Computed values

With r2SCAN+rVV10, we obtain for Tm3Sb in P42/n a volume of 27.7 Å³/atom. When it is measured, the volume is 27.97 Å³/atom (273 K, diffraction).

Calculations on AuPt3Sc4 in R-3m with r²SCAN yield a volume of 18.1 Å³/atom.

Calculations on Bi2S2Te in I4/mmm with PET-OMAD-S (machine-learned potential) yield a volume of 26.7 Å³/atom.

With r²SCAN, we obtain for NdLi3Se3 in R-3 a volume of 23.4 Å³/atom.